Experimental results

HgSe (zincblende, F-43m, Z = 4) | measured | unit cell volume 224.8 Å³
KNaO (anti-PbFCl, P4/nmm, 6 atoms per cell) | measured | unit cell volume 99.52 Å³
MgO (rock salt, Fm-3m, 8 atoms per cell, powder XRD) | measured | unit cell volume 75.16 Å³
HoRh4B4 (CeCo4B4 type, P42/nmc, Z = 2) | measured | unit cell volume 206.7 Å³
GaH10C2N (C2/c, Z = 8, 150 K, diffraction) | measured | unit cell volume 1097 Å³
ZnC6N10H8S2 (P-1, Z = 2, 295 K, diffraction) | measured | unit cell volume 661.5 Å³
K2MnSe2 (Ibam, Z = 4, diffraction) | measured | unit cell volume 608.8 Å³
Cr (Im-3m, 2 atoms per cell, diffraction) | measured | unit cell volume 23.99 Å³